Calculated properties

Calculations on Na2LuO2 [P-3m1] with r²SCAN+rVV10 yield a volume per atom of 16.7 A^3/atom.
With r²SCAN+U, we obtain for titanium sesquisulfate [P-1, no. 2] a volume per atom of 13.7 A^3/atom.
Calculations on Cd2Pb2ZnSe5 [R3m, no. 160] with Hartree-Fock yield a volume per atom of 34.5 A^3/atom.
With DFT (r2SCAN), we obtain for Na2CdZn2O4 [C2/m] a volume per atom of 13.3 A^3/atom.
With DFT (r2SCAN), we obtain for MgAg2SnSSe3 [Cm, no. 8] a volume per atom of 26.5 A^3/atom.
With PET-MAD-S 1.6 (machine-learned potential), we obtain for CsLiCdF6 [P-31c] a volume per atom of 18.2 A^3/atom.
With HSEsol, we obtain for Cs16SrHg7I8Br24 [Cm] a volume per atom of 43.3 A^3/atom.
Calculations on KTl4Cl5 [Immm, no. 71] with r²SCAN+rVV10 yield a volume per atom of 31.8 A^3/atom.
With rev-vdW-DF2, we obtain for chromium(IV) oxide [R3m, no. 160] a volume per atom of 9.6 A^3/atom. As measured, CrO2 (P42/mnm) has a volume of 9.50 Å³/atom (diffraction).
With PET-OMat-S (machine-learned potential), we obtain for ZrNiGe2 [P4/nmm, no. 129] a volume per atom of 16.3 A^3/atom.
With PBEsol+D3(BJ), we obtain for SrCaBi2O6 [R3, no. 146] (-2.25% biaxial strain in the (10-10) plane) a volume per atom of 14.4 A^3/atom.
Calculations on SrSbVO5 [P-1, no. 2] with DFT (PBEsol) yield a volume per atom of 15.4 A^3/atom.